LaNi4CuGa2 (R-3m) by DFT-r2SCAN -> energy of formation -0.34 eV/atom
Yb2NiOs3 (R-3m) by DFT-r2SCAN -> energy of formation -0.25 eV/atom
Hf<sub>3</sub>MoRu<sub>2</sub> (P4/mmm, No. 123) by PET-OMAD-S (machine-learned potential) -> energy of formation -0.51 eV/atom
GaCrS<sub>3</sub> (Pnma, No. 62) by DFT-r2SCAN -> energy of formation -0.95 eV/atom
Ce2PaNp3P6 (C2/m) by DFT-r2SCAN -> energy of formation -1.61 eV/atom
BiBa4AsCl2 (P2/m) by r2SCAN+rVV10 -> energy of formation -1.92 eV/atom
Ba<sub>2</sub>Pt (R-3m, No. 166) by DFT-r2SCAN -> energy of formation -0.72 eV/atom
SbS (P-3m1, No. 164) by rev-vdW-DF2 -> energy of formation -0.21 eV/atom
Ta<sub>3</sub>S<sub>4</sub> (P6<sub>3</sub>/m, No. 176) by DFT-r2SCAN -> energy of formation -1.15 eV/atom
TiV<sub>2</sub>C<sub>2</sub> (R-3m, No. 166) by DFT-r2SCAN -> energy of formation -0.74 eV/atom
CsLiYBr<sub>5</sub> (C2/c, No. 15) by r2SCAN+rVV10 -> energy of formation -2.01 eV/atom
pyrite-type NiSe2 (Pa-3) by r2SCAN+D3 -> energy of formation -0.35 eV/atom; vs experiment: formation enthalpy -109 kJ/mol (at 298 K)
Tl<sub>3</sub>AsSe<sub>3</sub> (R3m, No. 160) by vdW-DF2 -> energy of formation -0.37 eV/atom
inverse perovskite Lu<sub>3</sub>InN by DFT-r2SCAN -> energy of formation -1.14 eV/atom
Ti5Cu3Al2 (P3m1) by mBEEF (remark: doubtful: it includes the strain energy of another functional's geometry) -> energy of formation -0.06 eV/atom
HfCu<sub>2</sub> (P6/mmm, No. 191) by DFT-r2SCAN -> energy of formation -0.14 eV/atom